1. CoWZrSi<sub>2</sub> [F222, no. 22]: GGA-PBEsol calculated E<sub>g</sub> 0.0 eV
2. Cu<sub>2</sub>Ni [I4/mmm, no. 139], in the NiAu<sub>2</sub> lattice: r²SCAN calculated E<sub>g</sub> 0.0 eV
3. La3SbN2 [Pmmn]: r²SCAN calculated E<sub>g</sub> 0.1 eV
4. Ca<sub>6</sub>N<sub>3</sub>H<sub>2</sub>I [P-3m1, no. 164]: HSE calculated E<sub>g</sub> 2.8 eV
5. Ca2CdAs2 [Cm]: G0W0 with spin-orbit coupling calculated E<sub>g</sub> 1.6 eV; vs observed: band gap = 1.0 eV (UV/vis absorption)
6. K2BaMnV2O8 [P-3m1], +2% biaxial strain in the (11-20) plane, other dimensions held: HSE12 calculated E<sub>g</sub> 4.6 eV
7. Mg<sub>2</sub>SSe [P-4m2, no. 115], +1.2% uniaxial deformation along [001]: DD-PBE0 calculated E<sub>g</sub> 4.3 eV
8. HfTlRbS<sub>3</sub> [P2<sub>1</sub>/m, no. 11]: HSE calculated E<sub>g</sub> 2.0 eV
9. Sn<sub>3</sub>Se<sub>2</sub>Te [P-3m1, no. 164], in the Ge<sub>3</sub>Se<sub>2</sub>Te lattice: LDA (VWN) calculated E<sub>g</sub> 0.0 eV
10. AgCs<sub>4</sub>I<sub>2</sub>Cl [P2/m, no. 10]: HSE calculated E<sub>g</sub> 2.6 eV
11. VHf2Se6 [P-31m]: r2SCAN+rVV10 calculated E<sub>g</sub> 0.0 eV
12. ZnTa2O6 [P42/mnm]: r²SCAN calculated E<sub>g</sub> 3.5 eV; vs observed: ZnTa2O6 (Pbcn): band gap = 4.36 eV
13. AlInNa<sub>2</sub>SeS<sub>3</sub> [P1, no. 1]: DD-PBE0 calculated E<sub>g</sub> 4.1 eV
14. TiMnSr<sub>4</sub>O<sub>8</sub> [Cmmm, no. 65]: HSE calculated E<sub>g</sub> 3.3 eV
15. Bi<sub>2</sub>Sr<sub>2</sub>O<sub>5</sub> [Pnma, no. 62], based on the r2SCAN crystal structure: DD-r2SCANH with spin-orbit coupling calculated E<sub>g</sub> 4.0 eV
16. tantalum diboride (TaB<sub>2</sub>) [I4<sub>1</sub>/amd, no. 141]: r²SCAN calculated E<sub>g</sub> 0.0 eV; vs observed: TaB2 (phase not stated): band gap = 0 eV (metallic, no gap)
17. (10-10) Sn<sub>2</sub>CaTe<sub>3</sub> surface [P-3m1, no. 164], d<sub>slab</sub> = 11.6 Å: HSE calculated E<sub>g</sub> 1.0 eV
18. LiCm2IrO6 [P21/c]: HSE calculated E<sub>g</sub> 1.1 eV
19. CrAg<sub>2</sub>Rb<sub>3</sub>Cl<sub>9</sub> [P-3m1, no. 164]: HSE calculated E<sub>g</sub> 0.0 eV
20. LaInTe2 [R3m], -2% uniaxial strain along [11-20]: mBEEF calculated E<sub>g</sub> 1.0 eV
21. Pb6CdTe7 [I4/mmm]: HSE calculated E<sub>g</sub> 0.9 eV
22. IrHfBa<sub>2</sub>O<sub>6</sub> [Fm-3m, no. 225]: HSE calculated E<sub>g</sub> 0.0 eV
23. SnZr<sub>2</sub> [P4/nmm, no. 129]: HSE12s calculated E<sub>g</sub> 0.0 eV
24. Ni<sub>2</sub>NbTe<sub>3</sub> [P2<sub>1</sub>/m, no. 11]: HSE calculated E<sub>g</sub> 0.0 eV
25. InZnAg<sub>2</sub>Ca<sub>4</sub> [R-3m, no. 166]: r²SCAN calculated E<sub>g</sub> 0.0 eV
26. Na3PaHf2Te6 [P-1]: r2SCAN+rVV10 calculated E<sub>g</sub> 0.0 eV
27. Mg<sub>3</sub>CaFr<sub>4</sub>F<sub>12</sub> [R-3m, no. 166]: HSE calculated E<sub>g</sub> 8.4 eV
28. GaNiMo<sub>4</sub>S<sub>8</sub> [F-43m, no. 216]: HSE calculated E<sub>g</sub> 0.0 eV
29. CeKTeBr<sub>2</sub> [Cmcm, no. 63]: HSE calculated E<sub>g</sub> 1.8 eV
30. V<sub>3</sub>HfP<sub>2</sub> [I4mm, no. 107], +1.5% isotropic strain within the (110) plane: r²SCAN calculated E<sub>g</sub> 0.0 eV
31. LiGe<sub>2</sub> [R-3m, no. 166], +1% uniaxial deformation along [0001]: r²SCAN calculated E<sub>g</sub> 0.0 eV
32. AgAu2Zn2 [C2/m]: r²SCAN calculated E<sub>g</sub> 0.0 eV